First-principles data

Sc4Mg5Ag2 (space group P2/m) was studied in r²SCAN, where its Ag-site Vzz equals 8.14 ×10²¹ V/m² and its (Vxx − Vyy)/Vzz at the Ag site equals 0.74.

Within r²SCAN, ThGeSe (space group #139) (remark: metallic, and in good metals electrons carry most of the heat) is found to have a κe at 300 K (Wiedemann–Franz, PBEsol+SOC) of 21 W m-1 K-1, a B/G ratio of 1.67, a longitudinal sound velocity of 4.40 km s⁻¹, a transverse sound velocity of 2.54 km s⁻¹, an average sound velocity of 2.82 km s⁻¹, a Debye temp. of 290 K and a minimal lattice thermal conductivity (k_min) of 0.63 W m-1 K-1.

Au₄AlSn₅ (space group #12) was studied in r²SCAN, where its ε″ (interband, 0.5 eV) equals 126, its ε″ (interband, 0.75 eV) equals 71, its ε″ (interband, 1 eV) equals 55, its ε″ (interband, 1.25 eV) equals 40, its ε″ (interband, 1.5 eV) equals 31 and its ε″ (interband, 2 eV) equals 22.

Within r²SCAN+rVV10, C₁₂H₁₆Br₂CuN₄O₄ (space group #14) is found to have an opposite-spin valence band edge below the VBM of 0.32 eV and an energy of the other spin channel's band edge above the conduction band minimum of 0.53 eV.

Within r²SCAN, Cu₄AuSn (space group #216) (remark: metallic, and in good metals electrons carry most of the heat) is found to have an electronic thermal conductivity from the Wiedemann–Franz law at 300 K of 57 W m-1 K-1, a B/G ratio of 4.01, a longitudinal sound velocity of 3.97 km s⁻¹, a transverse sound velocity of 1.72 km s⁻¹, an average sound velocity of 1.94 km s⁻¹, a Debye temp. of 239 K and a minimal lattice thermal conductivity (k_min) of 0.70 W m-1 K-1.

Within r²SCAN, Y₂AgSi₃ (space group #44) is found to have an ε″ (interband, 0.5 eV) of 23, an ε″ (interband, 0.75 eV) of 18, an ε″ (interband, 1 eV) of 25, an ε″ (interband, 1.25 eV) of 30, an ε″ (interband, 1.5 eV) of 24 and an ε″ (interband, 2 eV) of 16.

Fe₂AlSi (space group #221) was studied in r²SCAN, where its CIELAB lightness equals 75, its CIELAB a* equals -3, its b* value equals 6 and its CIE 1976 a,b chroma equals 7.

Within r²SCAN and r²SCAN+rVV10, HgCd3Te4 (space group P-4m2) (remark: signs depend on the cell's orientation) is found to have an electro-optic coefficient r51 of 9.23 pm/V and an electro-optic coefficient r13 of 8.18 pm/V.

Within HSE, orthorhombic barium silicide (space group #62) (+1.5% strain applied along the [001] axis) is found to have a theoretical minimum vertical band gap of 1.488 eV. In the lab, BaSi2 (Pnma) shows a smallest direct gap of 1.39 eV (film, 500 nm, 295 K, direct absorption edge from photocurrent spectrum).

Ti₂NbRe (space group #225) was studied in r²SCAN, where its volume-normalized absorption cross-section of a small spherical particle in water, averaged over λ = 400–700 nm equals 12.9 μm² per μm³.

TaRhNi4 (space group F-43m) (+0.75% biaxial strain in the (001) plane) was studied in r²SCAN+rVV10, where its DOS near EF (about ±0.2 eV) equals 1.030 states/eV per atom, its E(ε) − E(0) equals 1.930 meV per atom and its mean in-plane stress σ∥ (positive = tensile) equals 3.339 GPa.

Within r²SCAN, PuTcF₇ (space group #4) is found to have a shortest Tc–F distance of 1.93 Å and a shortest Pu–F distance of 2.27 Å.

Mn₃Sn₂ (space group #62) (for T = 600 K) was studied in r²SCAN, where its cutoff frequency for 50% of the phonon heat transport equals 41 cm-1 and its cutoff frequency for 90% of the phonon heat transport equals 116 cm-1.

NdNiAl₄ (space group #63) was studied in r²SCAN, where its real relative permittivity (n² − k²) at 633 nm equals 1.1 and its imaginary part of the dielectric function at 633 nm equals 23.

Within r²SCAN+rVV10 with HSE06 band edges, Cmc21 Gd3GaO6(110) on P42/mnm MgF2(101) (remark: 4f levels left out) is found to have a VBM of Gd₃GaO₆ relative to MgF₂ of 3.60 eV and a CBM of Gd₃GaO₆ relative to MgF₂ of -0.706 eV.

Cu₇Sn (space group #59) (spin-paired calculation) was studied in r²SCAN, where its volume equals 12.8 Å3/atom.

Sr₂Sn₃O₈ (space group #12) (for T = 600 K) was studied in r²SCAN, where its third-order anharmonic force in classically sampled thermal configurations as a percent of the harmonic force equals 21, its four-phonon scattering as a percentage of all scattering of heat-carrying phonons equals 7 and its percentage contribution of tunneling to thermal conductivity equals 8.

Within r²SCAN, LaSeBr (space group #62) is found to have a direction-averaged hole mass mh (harmonic mean) of 0.639 mₑ.

Within r²SCAN, CoZnSn (space group #62) is found to have a worst-axis ρ0λ of 29.5 ×10⁻¹⁶ Ω m².

hafnium germanate (space group #88) was studied in GGA-PBEsol, where its lowest Γ-point phonon frequency excluding acoustic modes (imaginary reported as negative) equals 139.9 cm-1, its average high-frequency dielectric constant equals 4.756, its orientationally averaged refractive index in the long-wavelength limit equals 2.181 and its double refraction (ne − no) equals -0.065.

C7H18Br2N4OPdS (space group P-1) was studied in r²SCAN+rVV10 shifted to the HSE06 gap, where its static refractive index n(0) equals 1.80, its electronic dielectric constant equals 3.24, its 589 nm refractive index equals 1.84, its static electronic birefringence equals 0.242, its Δn at 589 nm equals 0.276 and its constringence equals 26.

Within MACE-MPA-0 (machine-learned potential), Hg2Tl4SeS (space group P2/m) (remark: doubtful: it relaxed to a cell whose proportions differ from the given one's by over 8%) is found to have a GH of 3.92 GPa, a VRH-averaged elastic modulus E of 10.19 GPa, a Poisson's ratio νH in the Hill approximation of 0.299, a polycrystalline longitudinal sound velocity of 1.329 km s⁻¹, a S-wave velocity of the polycrystalline material of 0.711 km s⁻¹ and an elastic Debye temperature θD of 71.88 K.

Ca₂BiScO₆ (space group #14) was studied in r²SCAN, where its pressure dependence ∂νi/∂P of the highest-frequency vibration equals 5.5 cm-1/GPa, its Grüneisen parameter γi of the highest-wavenumber mode equals 1.18, its minimum mode Grüneisen parameter γ_min (ω ≥ 50 cm-1) equals 0.5 and its modulus of volume elasticity equals 145 GPa.

Within r²SCAN, ScRhIn2 (space group Cmcm) is found to have a volume of 20.2 Å3/atom.

Within r²SCAN, Y₃Fe₂Ge₄ (space group #12) is found to have a shortest Fe–Ge distance of 2.38 Å and a shortest Y–Ge distance of 2.96 Å.

Ti₉Ta₃Sn₃C₈As₃ (space group #6) was studied in r²SCAN, where its theoretical density equals 7.49 g/cm3, its energy relative to competing phases equals 73 meV per atom, its cohesive energy per atom equals 6.39 eV per atom and its electronic DOS g(EF) equals 0.45 per eV per atom.

Within r²SCAN+SOC, ordered Sr₁.₇₅Ca₀.₂₅P (space group #160) is found to have a ΔEf of -1.02 eV per atom.

Al2NP (space group Pmn21) was studied in r²SCAN (remark: doubtful), where its CBM effective mass equals 0.36 mₑ.

Within r²SCAN, VPt₄ (space group #87) is found to have a bulk modulus B of 246 GPa.

Within HSEsol, Pb₃₁TeSe₃₂ (space group #12) is found to have a theoretical band-gap energy of 0.28 eV.

a cubic Cu(100) contact on orthorhombic AlInN₂(100) [wurtzite (11-20)] was studied in r²SCAN+rVV10 with HSE06 band edges (remark: this method failed a lab check: a barrier's change between two metals on one substrate), where its electron Schottky barrier equals 0.846 eV and its hole Schottky barrier equals 1.67 eV.

Within GGA-PBEsol, a substitutional aluminum impurity at the lithium site in α-dilithium oxide (substitution level 1/32) is found to have a ΔE_sub of 4.61 eV.